First-principles data

Zr2Re7N14 in Amm2 was studied in r²SCAN, where its compression modulus equals 236 GPa. Sr₂IrIn₃ in P6₃/mmc was studied in r²SCAN, where its compression modulus equals 62 GPa. In₃GaN₄ in I4̄2m was studied in r²SCAN, where its compression modulus equals 152 GPa. KBaSF in P4/nmm was studied in PET-MAD-S 1.6 (machine-learned potential), where its compression modulus equals 35 GPa. Within r²SCAN+rVV10, C14H12BrClOS in P1 is found to have a compression modulus of 11 GPa. Within r²SCAN, LiFeP in P4/nmm is found to have a compression modulus of 52 GPa. Within r²SCAN, Sr₂NiPdIn₄ in Amm2 is found to have a compression modulus of 52 GPa. Within vdW-DF3-opt2, CoP₃ in Im3̄ is found to have a compression modulus of 154 GPa. Experiment gives it a bulk modulus of 152 GPa (skutterudite). Ag2Se in Pnma was studied in PET-OMAD-S (machine-learned potential), where its compression modulus equals 72 GPa. Within r²SCAN, HfGeS in P4/nmm is found to have a compression modulus of 133 GPa. Li2WO4-IV in C2/c was studied in r²SCAN, where its compression modulus equals 79 GPa. AgGaAl₁₄ in Amm2 was studied in r²SCAN, where its compression modulus equals 90 GPa. KN₅ in Pnma was studied in r²SCAN, where its compression modulus equals 18 GPa. Within r²SCAN, tetragonal Sr₃Ru₂O₇ is found to have a compression modulus of 156 GPa. Within r²SCAN+rVV10, BiXeF₉ in P1̄ is found to have a compression modulus of 19 GPa. MoFe5 in F-43m was studied in r²SCAN, where its compression modulus equals 153 GPa. BaTaSbO₆ in P312 was studied in r²SCAN, where its compression modulus equals 95 GPa. Within SevenNet-l3i5 (machine-learned potential), Dy₂AsO₂ in I4/mmm is found to have a compression modulus of 70 GPa. HfCuSi in P4/nmm was studied in r²SCAN, where its compression modulus equals 163 GPa. Within r²SCAN+U+rVV10, Cu(HSO4)2 in P-1 is found to have a compression modulus of 33 GPa. Within r²SCAN, Mg3SbN in R-3m is found to have a compression modulus of 76 GPa. NbN in Fm3̄m was studied in HSEsol, where its compression modulus equals 364 GPa. In experiments on it, the bulk modulus is 319 GPa (on a polycrystal). CdHg₂MgSSe₃ in Pm was studied in GGA-PBEsol, where its compression modulus equals 51 GPa. C₂H₄N₈O₂Rb₂ in P2₁/c was studied in r²SCAN+rVV10, where its compression modulus equals 27 GPa. Cu5MgO8 in I-4m2 was studied in r²SCAN+U, where its compression modulus equals 175 GPa. Within r²SCAN, Sr2Rh5B4 in Fmmm is found to have a compression modulus of 162 GPa. Within r²SCAN+rVV10, PbGeTe₂ in Fd3̄m is found to have a compression modulus of 49 GPa. Within MACE-MPA-0 (machine-learned potential), MgPb₂SnSe₄ in C2/m is found to have a compression modulus of 47 GPa. V4CrFe3 in P4/mmm was studied in PET-OMat-S (machine-learned potential), where its compression modulus equals 203 GPa. KAuCl₄ in P2₁/c was studied in r²SCAN+rVV10, where its compression modulus equals 16 GPa. Within r²SCAN, Zn₄BeS₅ in I4̄ is found to have a compression modulus of 82 GPa. Within r²SCAN, TiPS in Immm is found to have a compression modulus of 126 GPa.